First-principles data

CaSc2Te3 (P-3m1, trigonal), on the lattice of CaY2Te3 | r2SCAN+rVV10 | calculated VBM–CBM gap: 0.0 eV
ordered Cs0.5Rb0.5I (P4/mmm, tetragonal) | r2SCAN+rVV10 | calculated VBM–CBM gap: 4.4 eV
Zr3N4 (Pnma, orthorhombic) | r²SCAN | calculated VBM–CBM gap: 1.4 eV; vs expt.: band gap = 1.8 eV (optical absorption)
Co5AlCu (I4mm, tetragonal) | PBEsol+DMFT | calculated VBM–CBM gap: 0.0 eV
ordered Cd0.5Zn0.5Se (P-4m2, tetragonal), +2% biaxial strain in the (001) plane | r2SCAN0 | calculated VBM–CBM gap: 2.8 eV; vs expt.: unstrained Cd0.5Zn0.5Se (alloy, F-43m): band gap = 2.1 eV (experimental value quoted from Adachi's 2009 compilation)
K4CuNp3O12 (I4/mmm, tetragonal) | HSE06 | calculated VBM–CBM gap: 2.9 eV
Pb2CdSnSe4 (R3m, rhombohedral), -0.8% uniaxial strain along [0001] | SCAN | calculated VBM–CBM gap: 0.5 eV
Ag2InAlS2Se2 (P1) | r2SCAN+SOC | calculated VBM–CBM gap: 1.3 eV
MoCo3 (1 0 0) surface (Pmmn, orthorhombic), 6.0 Å film | optPBE-vdW | calculated VBM–CBM gap: 0.0 eV
Sr2CuAu4Si3 (P-4m2) | r²SCAN | calculated VBM–CBM gap: 0.0 eV
TaNbSe3 (P21/m, monoclinic) | HSE06 | calculated VBM–CBM gap: 0.0 eV
PtGeTe (0 1 0) surface (Pca21, orthorhombic), 18.9 Å film | PBEsol | calculated VBM–CBM gap: 0.0 eV
Ag2Pd(SO4)2 (P-1, triclinic) | HSE06 | calculated VBM–CBM gap: 3.2 eV
K4PaNb3O12 (Im-3m, cubic) | HSE06 | calculated VBM–CBM gap: 3.5 eV
SnWO4 (Ama2, orthorhombic) | r2SCANh | calculated VBM–CBM gap: 1.9 eV; vs expt.: SnWO4 (β, P213): band gap = 2.7 eV (approximate)
SnTiNb2S8 (Cm, monoclinic), sheet, 1 layer | HSE12 | calculated VBM–CBM gap: 0.0 eV